Simulation summary

SrIn₂O₄ (strontium indate) [No. 11] was studied in PBEsol, where its length of lattice vector a equals 6.266 Å, its b equals 4.296 Å, its lattice parameter c equals 7.760 Å, its ρ equals 6.178 g cm⁻³, its average nearest-neighbor distance equals 2.209 Å and its β angle of the conventional unit cell equals 101.1 deg.
In the lab, unstrained CaF2 (Fm-3m) shows a band gap of 12.0 eV. Within LDA, cubic calcium fluoride (-1% [111] uniaxial strain) is found to have a calculated band gap E_g of 6.95 eV.
A hydrogen interstitial defect (Hᵢ) in Rb₂S₂ (rubidium disulfide) [No. 189] was studied in r2SCAN+rVV10 with HSE06 band edges, where its number of unpaired electrons (q = +1) equals 0.00, its number of unpaired electrons (q = 0) equals 1 and its number of unpaired electrons (q = -1) equals 0.00.
Within r2SCAN, CaNiSi3 [Cmmm] is found to have an elastic stiffness constant C44 of 71.8 GPa, an elastic stiffness constant C55 of 59.3 GPa and an elastic stiffness constant C66 of 83.4 GPa.
Ni₃Ge₂ [No. 51] was studied in r2SCAN, where its plasma frequency equals 4.2 eV, its RMS Fermi speed equals 0.41 ×10⁶ m/s, its ħω_ln equals 13 meV, its coupling-weighted RMS phonon energy equals 18 meV, its electron-phonon coupling constant λ times mean square phonon energy equals 99 meV² and its phonon energy at which the cumulative electron-phonon coupling λ(ω) reaches half its total equals 14 meV.
When GdVO4 (I41/amd) is measured, the linear thermal expansion coefficient is 4.05 10⁻⁶/K (powder, in the basal plane, 303 to 1173 K, high-temperature X-ray diffraction). When GdVO4 (zircon, I41/amd) is measured, the linear thermal expansion coefficient is 7.3 10⁻⁶/K (single crystal, along c). Within r2SCAN, GdVO₄ (gadolinium vanadate) [No. 88] is found to have an a-axis CTE at 300 K of 4.8 10⁻⁶/K, a coefficient of linear thermal expansion (CLTE) parallel to b at 300 K of 4.8 10⁻⁶/K and a linear thermal expansion coefficient along the c axis at 300 K of 10.8 10⁻⁶/K.
Within r2SCAN, InAuZr [No. 216] is found to have a Fröhlich polaron constant α of conduction electrons of 0.098, a polaron binding energy for electrons of 2.2 meV, an effective mass of the electron polaron of 0.39 m0, a Fröhlich electron-phonon coupling parameter for holes of 0.184, a polaron binding energy for holes of 4.2 meV and a mean energy of the longitudinal polar phonons of 23 meV.
Y₂CeRb₂S₆ [No. 12] was studied in r2SCAN+rVV10, where its average partial charge on rubidium by Bader partitioning equals 0.82 e, its average partial charge on cerium by Bader partitioning equals 1.98 e, its average partial charge on yttrium by Bader partitioning equals 2.03 e and its average partial charge on sulfur by Bader partitioning equals -1.28 e.
Within r2SCAN, RhSbTe [No. 14] is found to have a density of states at the Fermi level with spin-orbit coupling of 0.10 per eV per atom.
Ba2ErPuO6 [C2/m] was studied in r2SCAN, where its energy separation to the next valence band of the same spin equals 0.00 eV.
Within r2SCAN+rVV10, a-ZnO-SiO₂ (molar ratio 79:21) (remark: a learned potential made the glass) is found to have a harmonic phonon specific heat at 500 K of 0.631 kJ/(kg K) and a harmonic phonon specific heat at 600 K of 0.654 kJ/(kg K).
Within r2SCAN with HSE06 band edges, interstitial Li in C [Fd-3m] (remark: further charges may be stable) is found to have an E(+/0) - E_VBM of 4.59 eV and an E_CBM - E(+/0) of 0.71 eV.
Within BEEF-vdW, Sb4TeSe3Cl4 [P3m1] (-2.4% biaxial strain in the (0001) plane) is found to have an electron effective mass of 0.26 m0.
Within r2SCAN, Ir₂RhCaB₂ [No. 65] is found to have an absorption cross section per particle volume (C_abs/V) for a small sphere immersed in water, 400 to 700 nm of 14 μm²/μm³ and an absorption cross section per particle volume (C_abs/V) for a small sphere immersed in water, 700 to 1350 nm of 7.6 μm²/μm³.
Within r2SCAN, ThP₄O₁₂ [No. 2] is found to have an electron density-of-states effective mass of 21 m0, an electron effective density of states (Nc) at 300 K of 2.4e+21 per cm³, an energy difference between the first and second conduction bands of 0.00 eV, a hole effective mass m_p* of 13 m0, a hole DOS mass m_dh of 11 m0 and an effective valence band density of states (300 K) of 8.6e+20 per cm³.
Al₂AgMg₆ [No. 189] was studied in r2SCAN, where its principal component of the electric field gradient at the silver site equals 2.73 ×10²¹ V/m², its EFG asymmetry (Ag) equals 0.00, its principal component of the electric field gradient at the aluminum site equals 2.28 ×10²¹ V/m², its EFG asymmetry (Al) equals 0.00, its Al quadrupolar coupling constant C_Q (absolute value) equals 8.07 MHz and its highest-frequency Al NQR line equals 2.42 MHz.
Within r2SCAN, NiCaSi [No. 129] is found to have a closest Ni–Si contact distance of 2.33 Å and a closest Ca–Ni contact distance of 2.96 Å.
Within r2SCAN, VPt [P4/mmm] is found to have a root-mean-square displacement of vanadium along the c axis at 298 K of 0.057 Å, an rms displacement of V perpendicular to c at 298 K of 0.066 Å, a root-mean-square displacement of platinum along the c axis at 298 K of 0.070 Å and an rms displacement of Pt perpendicular to c at 298 K of 0.051 Å.
Within mBEEF, V6CO2 [P-31m] is found to have a formation energy of -1.07 eV/atom.
ZnAl [No. 8] was studied in HSE12s+SOC, where its average DOS within approximately ±0.2 eV of the Fermi level equals 0.276 states/eV per atom.
Within r2SCAN, GaTa₅ [No. 65] is found to have a formation energy of -0.09 eV/atom.
the Cd(0001)/rock salt-structured NbN(001) interface was studied in r2SCAN+rVV10, where its reversible work per unit area to separate the interface into two free surfaces equals 1.16 J m-2, its effective work of adhesion min(W_sep, 2γ_metal) equals 0.92 J m-2, its Young's contact angle equals 0 deg and its equilibrium interface separation d_eq equals 2.68 Å.
a-As₂₀Si₅₀Te₃₀ was studied in r2SCAN+rVV10 (remark: a learned potential made the glass; its conductivities tend to be high), where its κ_min (Cahill-Pohl, 300 K) equals 0.43 W m⁻¹ K⁻¹, its Cahill–Pohl κ_min in the high-temperature limit equals 0.45 W m⁻¹ K⁻¹, its longitudinal wave velocity equals 3.44 km/s and its shear wave velocity equals 1.99 km/s.
Within r2SCAN+U+rVV10, MnCd₅Br₁₂ [No. 12] is found to have a principal component of the electric field gradient at the manganese site of 0.27 ×10²¹ V/m², an EFG asymmetry (Mn) of 0.03, a Mn quadrupolar coupling constant C_Q (absolute value) of 2.12 MHz and a highest-frequency Mn NQR line of 0.635 MHz.
ZrCuSiAs-type MnLaAsO [No. 129] was studied in r2SCAN, where its vibrational free energy at 50 K equals 38 meV per atom, its vibrational free energy at 100 K equals 35 meV per atom, its vibrational free energy at 200 K equals 18 meV per atom, its vibrational free energy at 298 K equals -9 meV per atom, its vibrational free energy at 600 K equals -132 meV per atom and its vibrational free energy at 1000 K equals -354 meV per atom.
Within r2SCAN, HfPtZn [P-62m] is found to have an interband imaginary permittivity ε″ at 3 eV of 13 and an interband imaginary permittivity ε″ at 5 eV of 9.1.
Mg4Ga2Bi [I-4m2] was studied in r2SCAN, where its reflectance dip wavelength equals 580 nm and its R at the reflectance dip equals 61 %.
Within r2SCAN+U shifted to the HSE06 gap, BaSrNi2O6 [P-6m2] is found to have a long-wavelength refractive index of 2.37, an electronic dielectric constant of 5.60, an index of refraction at 589 nm of 2.54, a static electronic birefringence of 0.262, an optical birefringence at 589 nm of 0.320 and an Abbe number of 9.6.
Within r2SCAN+rVV10, a (001)-oriented surface of V₂O₅ (vanadium pentoxide) [No. 62] (top layer half a layer of O, then O, O, V, 2 O, V, V, 2 O, V, O, O, 2 O and O) is found to have a surface energy per unit area of 0.21 J m-2.
Ir₂NbZrSr [No. 119] was studied in r2SCAN, where its average Bader volume of Sr equals 18.5 Å3, its average Bader volume of Zr equals 14.9 Å3, its average Bader volume of Nb equals 17.0 Å3 and its average Bader volume of Ir equals 30.1 Å3.
Ta substituting for Mo in A15 Mo3Sn [Pm-3n] (1 in 24) was studied in PBEsol+DMFT, where its max. long-lived d moment (PM state) equals 0.103 Bohr magnetons and its maximum short-time (τ = 0) d-shell moment equals 1.772 Bohr magnetons.
Within r2SCAN, a (101̄)-oriented surface of SnInBa₂ [No. 11] (top layer 2 Ba, then InSn) is found to have an average surface stress (f_xx + f_yy)/2 (positive in tension) of 0.6 N/m.